[PBE] K4CrSe2Cl3 (space group R-3m), compare: mixture: PBE-optimized volume = 27.83 Å³ per atom, formation energy ΔE_f at the Perdew–Burke–Ernzerhof level = -1.480 eV atom⁻¹, largest local magnetic moment in PBE = 3.07 Bohr magnetons
[PBE] beta-LiAg (space group Pm-3m), compare: structure: PBE-optimized volume = 16.03 Å³ per atom, formation energy ΔE_f at the Perdew–Burke–Ernzerhof level = -0.224 eV atom⁻¹; vs experiment: volume = 15.90 Å³/atom (diffraction)
[PBE] LiAlC (space group Pnma), compare: mixture: PBE-optimized volume = 10.15 Å³ per atom, formation energy ΔE_f at the Perdew–Burke–Ernzerhof level = -0.135 eV atom⁻¹
[PBE] LiGe (space group P4/mmm), compare: structure: PBE-optimized volume = 15.89 Å³ per atom, formation energy ΔE_f at the Perdew–Burke–Ernzerhof level = -0.276 eV atom⁻¹; vs experiment: LiGe (I41/a): volume = 17.23 Å³/atom (293 K, diffraction)
[PBE] TaNBr (space group Pmmn), compare: mixture: PBE-optimized volume = 22.22 Å³ per atom, formation energy ΔE_f at the Perdew–Burke–Ernzerhof level = -1.001 eV atom⁻¹